DFT results

## KAu2SbSe4 (I-42m)
PET-OMat-S (machine-learned potential) results
frequency of the lowest Γ-point optical mode (negative values denote imaginary frequencies): -41.78 1/cm

## ZnHg3Se4 (R3m, No. 160), -1% (11-20) biaxial strain
MACE-MPA-0 (machine-learned potential) results
frequency of the lowest Γ-point optical mode (negative values denote imaginary frequencies): 17.53 1/cm

## CoMnZrGe (F-43m, No. 216)
HSE06 hybrid DFT results
frequency of the lowest Γ-point optical mode (negative values denote imaginary frequencies): 201.4 1/cm

## Li3PTe4 (I-43m, No. 217)
SevenNet-l3i5 (machine-learned potential) results
frequency of the lowest Γ-point optical mode (negative values denote imaginary frequencies): -35.91 1/cm

## AlB3P2Bi2 (Cmm2, No. 35)
PET-OMat-S (machine-learned potential) results
frequency of the lowest Γ-point optical mode (negative values denote imaginary frequencies): -131.8 1/cm

## Ba2SrCaS4 (P2/m), +2.25% uniaxial strain along [100], other dimensions held
r2SCAN meta-GGA results
frequency of the lowest Γ-point optical mode (negative values denote imaginary frequencies): 67.62 1/cm

## alpha-WCl6
rev-vdW-DF2 results
frequency of the lowest Γ-point optical mode (negative values denote imaginary frequencies): 77.20 1/cm

## Pd2YCa (P4/mmm, No. 123)
SG4 results
frequency of the lowest Γ-point optical mode (negative values denote imaginary frequencies): 92.16 1/cm

## In3Pd3Pt3Sc2Zr (Imm2, No. 44), +2% (100) biaxial strain
DFT (PBEsol) results
frequency of the lowest Γ-point optical mode (negative values denote imaginary frequencies): 30.98 1/cm

## Sn5Ni4Ge3 (P-43m, No. 215), +2.4% uniaxial deformation along [001], cell otherwise fixed
r2SCAN meta-GGA results
frequency of the lowest Γ-point optical mode (negative values denote imaginary frequencies): 54.43 1/cm

## TaZrSr2O6 (I4/m, No. 87)
DFT (PBEsol) results
frequency of the lowest Γ-point optical mode (negative values denote imaginary frequencies): -49.04 1/cm

## CuNa2SbS4 (I-42m, No. 121)
r2SCAN meta-GGA results
frequency of the lowest Γ-point optical mode (negative values denote imaginary frequencies): 72.93 1/cm

## InGaAl2Sb2As2 (Cm), +1.2% uniaxial strain along [010]
HSE06 hybrid DFT results
frequency of the lowest Γ-point optical mode (negative values denote imaginary frequencies): 44.94 1/cm

## Sr2CaIn3Bi6 (C2/m), +4.5% shear strain between [001] and [010]
PET-OMat-S (machine-learned potential) results
frequency of the lowest Γ-point optical mode (negative values denote imaginary frequencies): 19.60 1/cm

## In2CaO4 (Cmcm, No. 63)
HSE06 hybrid DFT results
frequency of the lowest Γ-point optical mode (negative values denote imaginary frequencies): 52.81 1/cm

## Cd3MgS4 (P-43m, No. 215)
DFT (PBEsol) results
frequency of the lowest Γ-point optical mode (negative values denote imaginary frequencies): 48.21 1/cm
lattice thermal conductivity at 300 K, averaged over x, y and z: 9.851 W m⁻¹ K⁻¹
average lattice thermal conductivity of the isotopically pure crystal at 300 K: 10.28 W m⁻¹ K⁻¹

## Pb2SiS4 (P21/m, No. 11)
r2SCAN meta-GGA results
frequency of the lowest Γ-point optical mode (negative values denote imaginary frequencies): -63.87 1/cm

## TaBiS4 (I41/a, No. 88)
DFT (PBEsol) results
frequency of the lowest Γ-point optical mode (negative values denote imaginary frequencies): 28.61 1/cm

## Rh10ScZr (C2/m, No. 12), uniaxial strain ∥ [100]: -1.5%
r2SCAN meta-GGA results
frequency of the lowest Γ-point optical mode (negative values denote imaginary frequencies): 89.15 1/cm

## AlGaN2 (Cm, No. 8), uniaxial strain ∥ [100]: +2.25%
DFT (PBEsol) results
frequency of the lowest Γ-point optical mode (negative values denote imaginary frequencies): 151.3 1/cm
mean clamped-ion dielectric constant: 5.222
n_∞ (orientational average): 2.285
measured: Al0.5Ga0.5N (alloy, P63mc): electronic permittivity 4.4 (film, in the basal plane, infrared ellipsometry)

## RbO2Cl (Cmcm, No. 63)
r2SCAN meta-GGA results
frequency of the lowest Γ-point optical mode (negative values denote imaginary frequencies): 26.01 1/cm
mean clamped-ion dielectric constant: 2.454
n_∞ (orientational average): 1.566

## TiMn2Mg2 (I4/mmm, No. 139)
r2SCAN meta-GGA results
remark: doubtful
frequency of the lowest Γ-point optical mode (negative values denote imaginary frequencies): 141.3 1/cm

## CdZn3Se4 (P-4m2)
PET-MAD-S 1.6 (machine-learned potential) results
frequency of the lowest Γ-point optical mode (negative values denote imaginary frequencies): 44.86 1/cm

## Cd5Hg3S8 (P3m1)
PET-OMat-S (machine-learned potential) results
frequency of the lowest Γ-point optical mode (negative values denote imaginary frequencies): 16.55 1/cm

## Mg3Ba3Sb2AsH3 (R3, No. 146)
DFT (PBEsol) results
frequency of the lowest Γ-point optical mode (negative values denote imaginary frequencies): 67.34 1/cm
mean clamped-ion dielectric constant: 9.217
n_∞ (orientational average): 3.036

## Mg3GeN (Pm-3m, No. 221)
DFT (PBEsol) results
frequency of the lowest Γ-point optical mode (negative values denote imaginary frequencies): 162.1 1/cm

## Ni4PdCo (Cmmm, No. 65), +2.25% (001) biaxial strain
DFT (PBEsol) results
frequency of the lowest Γ-point optical mode (negative values denote imaginary frequencies): 136.4 1/cm

## AlCuBr4 (I-4, No. 82)
DFT (PBEsol) results
frequency of the lowest Γ-point optical mode (negative values denote imaginary frequencies): 43.29 1/cm
mean clamped-ion dielectric constant: 3.679
n_∞ (orientational average): 1.918
optical birefringence (extraordinary minus ordinary): 0.052

## V3Mo3Sn2 (R32)
DFT (PBEsol) results
frequency of the lowest Γ-point optical mode (negative values denote imaginary frequencies): 105.3 1/cm
phonon resistivity ρ_ph perpendicular to c at T = 300 K: 54.15 uOhm cm
phonon-limited resistivity along the c axis at 300 K: 50.33 uOhm cm
λ_ep: 0.371
conduction-electron mean free path at 300 K: 3.984 nm

## ilmenite-type ZnSiO3 (R-3, No. 148)
DFT (PBEsol) results
frequency of the lowest Γ-point optical mode (negative values denote imaginary frequencies): 141.1 1/cm
mean clamped-ion dielectric constant: 3.852
n_∞ (orientational average): 1.963
optical birefringence (extraordinary minus ordinary): 0.029
measured: ZnSiO3 (amorphous): refractive index 1.65 (at 589 nm)

## ZnAg2Hf (Fm-3m, No. 225)
rVV10 results
frequency of the lowest Γ-point optical mode (negative values denote imaginary frequencies): 115.3 1/cm

## GaInSe2 (P3m1, No. 156)
HSE06+D3 results
frequency of the lowest Γ-point optical mode (negative values denote imaginary frequencies): 12.57 1/cm